Simulation summary

Formula	Space group	Case	Theory	Remark	Result	expt.
NbTaHf2SiGe	#15	-	HISS	-	calculated band-gap energy 0.00 eV	-
Co2MnTi3P6O24	#1	-	r2SCAN+U	-	conduction-band density-of-states effective mass 12 m_e; effective density of states in the conduction band at room temperature 1.1e+21 cm⁻³; energy of the next same-spin conduction band above the lowest conduction band 0.00 eV; valence-band density-of-states effective mass 21 m_e; VB effective density of states at room temperature 2.4e+21 cm⁻³; energy offset ΔE to the next same-spin valence band 0.00 eV	-
ZnPdBa2	#160	-	r2SCAN+rVV10	-	average QTAIM charge of Ba 0.78 e; average QTAIM charge of Pd -1.24 e; average QTAIM charge of Zn -0.32 e	-
MoW2Te2Se4	#187	-	r2SCAN+rVV10	-	mass density 8.34 g cm⁻³	-
RhPt	Pmmn	-	DFT-r2SCAN	-	absorptive part ε_2 of the interband dielectric function averaged from 800 to 2500 nm 74	-
C30H24F6N8O8S2Zn	P-1	-	r2SCAN+rVV10	-	average QTAIM charge of F -0.68 e	-
monoclinic YAM	-	substitutional F impurity at the O site (F(O)), Wyckoff 4e, fractional coordinates (0.19, 0.0, 0.61), defect formation energy minimized over allowed chemical potentials	r2SCAN with HSE06 band edges	further charges may be stable	formation energy (E_F = E_g/2) -1.25 eV	-
AlCu2IrSc4	#166	(10-10) facet, film 4.0 angstroms in thickness	HISS	-	calculated band-gap energy 0.00 eV	-
Fm-3m LaMg3(111) on P63/mmc MoS2(0001)	-	-	r2SCAN+rVV10	-	shortest film–substrate distance 2.59 Å; interface dipole potential step ΔV -1.17 eV	-
AgGdBaS3	#63	evaluated at temperature T = 600 K	r2SCAN+rVV10	-	wavenumber below which vibrational modes carry 50% of the heat current 44 cm⁻¹; wavenumber below which vibrational modes carry 90% of the heat current 113 cm⁻¹	-
amorphous Se61Ge25As14	-	-	r2SCAN+rVV10	a learned potential made the glass; this method failed its lab check; its conductivities tend to be low	κ_AF(300 K) 0.150 W/m·K; thermal diffusivity κ/(ρc) at room temperature 0.115 mm²/s	-
GeSi3	#59	neutral Si monovacancy (V(Si)) (next to 2 Ge and 2 Si), 32-atom supercell, Si-rich conditions	DFT (LDA)	-	E_form 3.12 eV	-
Mg3MnNi8	R3m	-	DFT-r2SCAN	-	logarithmic derivative of the magnetic moment with respect to volume 0.76; K 142 GPa	-
Ni(001) on TiN(001) (rock salt structure)	-	-	r2SCAN+rVV10	-	interface separation energy 2.92 J/m2; effective work of adhesion min(W_sep, 2γ_metal) 2.92 J/m2; wetting angle 90 degrees; film–substrate separation 1.97 Å	-
ScAuSrS3	#62	-	DFT-r2SCAN	-	electron band mass 0.62 m_e	-
Cd2MgAsClI2	#6	at the lattice parameters of MgZn2AsClI2	DFT-r2SCAN	-	lowest zone-center optical phonon frequency (negative if imaginary) 16.01 cm⁻¹; average high-frequency dielectric constant 5.016; long-wavelength index of refraction (isotropic average) 2.240	-
Ni3Al2As	#166	at the lattice parameters of Mg2Ni3As	DFT-r2SCAN	-	mean nearest-neighbour (NN) spacing 2.487 Å; average distance from the Al site to its 16 nearest neighbors 2.878 Å	-
scheelite-type strontium chromate	-	O monovacancy (V(O)), at the allowed chemical potentials that minimize its formation energy	r2SCAN with HSE06 band edges	further charges may be stable	E_f(q = +2, E_F = E_VBM) -3.76 eV; E_f(q = +1, E_F = E_VBM) -1.55 eV	-
PdSr3Ba	#221	-	DFT-r2SCAN	-	isotropically averaged Drude plasma energy 2.651 eV; bulk resistivity × MFP, directional mean 28.42 10⁻¹⁶ Ω m²	-
cubic double perovskite WMnSr2O6	-	-	r2SCAN+U	-	atomic volume 13.1 Å³/atom	WMnSr2O6 (P21/c): volume = 12.92 Å³/atom (diffraction)
V2MgO2F6	#1	-	r2SCAN+U	-	Curie point T_c 23 K; molecular-field ordering temperature 177 K; Weiss temperature 177 K; energy width of the spin-wave spectrum 178 meV	-
monoclinic gallium(III) oxide	-	substitutional Al impurity at the Ga site complexed with a substitutional S impurity at the O site (Al(Ga)–S(O))	DFT-r2SCAN	-	(+2/0) transition level above the valence band 0.67 eV	-
Y2Ni3CuSn4	P-4m2	-	DFT-r2SCAN	-	enthalpy of formation -0.48 eV/atom	-
SnCd30Se24S8	#215	-	r2SCAN+rVV10	-	total magnetic moment per atom 0.00 μB per atom	-